First-principles data

r2SCAN+rVV10 with HSE06 band edges run on P4/mmm PdHg(101) on R-3c InF3(0001) (remark: this method failed a lab check: a barrier's change between two metals on one substrate) finished: electron barrier = 1.71 eV, hole barrier = 4.73 eV
r2SCAN + SOC run on orthorhombic SrErCuS3 (Cmcm) finished: undoped Seebeck coefficient (a, 900 K) = -455 μV/K, undoped Seebeck coefficient (b, 900 K) = -584 μV/K, undoped Seebeck coefficient (c, 900 K) = -205 μV/K
DFT (r2SCAN) run on AlZr3GeSiSe3 (Pm) finished: density = 6.16 g/cm³, energy above competing phases = 8 meV/atom, cohesive energy = 5.25 eV/atom, states at Fermi level = 0.17 per eV per atom
DFT (r2SCAN) run on trigonal Ca3Mn2Cu2P4 (P-3m1) finished: elastic constant (C11) = 162 GPa, elastic constant (C12) = 44.0 GPa, elastic constant (C13) = 35.4 GPa, elastic constant (C33) = 120 GPa, elastic constant (C44) = 48.9 GPa, elastic constant (C14) = 2.7 GPa
PBEsol+DMFT run on Fe2Mn3Pt2Ni (Pmm2), +3% biaxial strain in the (001) plane, other dimensions held finished: largest lasting moment of a d shell in the paramagnet = 3.495 μB, largest instantaneous moment of a d shell = 3.674 μB
WC run on tetragonal AlTi2BiO6 (I4mm) finished: net moment = 0.17 μB per atom
DSH+SOC run on tetragonal SnSe (I4/m) finished: calculated band gap = 1.29 eV [observed: SnSe (Pnma): band gap 0.85 eV (300 K, infrared absorption edge)]
DFT (r2SCAN) run on Sr2Ir (Fm-3m) finished: energy of formation = -0.11 eV per atom